{"formula": "tetragonal GaInMgSe4", "sg": "I-4, #82", "case": "holes in the valence band", "xc": "HSE06 with spin–orbit coupling", "Seebeck coefficient S at T = 900 K and doping concentration 1e+18 cm⁻³ [uV/K]": 753, "Seebeck coefficient S at T = 900 K and doping concentration 1e+19 cm⁻³ [uV/K]": 555, "Seebeck coefficient S at T = 900 K and doping concentration 1e+20 cm⁻³ [uV/K]": 358, "Seebeck coefficient S at T = 900 K and doping concentration 1e+21 cm⁻³ [uV/K]": 175}
{"formula": "2H-silicon", "xc": "PBEsol", "remark": "without LO-TO splitting", "ω_max(Γ) [cm^-1]": 503, "lab value": "highest zone-centre phonon = 516 cm⁻¹ (4-layer polytype, powder, Raman at room temperature)"}
{"formula": "monoclinic Pt2PdGe4", "sg": "C2/m, #12", "xc": "r2SCAN", "electronic density of states at the Fermi level N(EF) [per eV per atom]": 0.30}
{"formula": "CoPt2", "sg": "P-3m1", "xc": "r2SCAN", "DOS(EF) (with SOC) [per eV per atom]": 0.83, "SOC-corrected cohesive energy [eV atom⁻¹]": 5.07}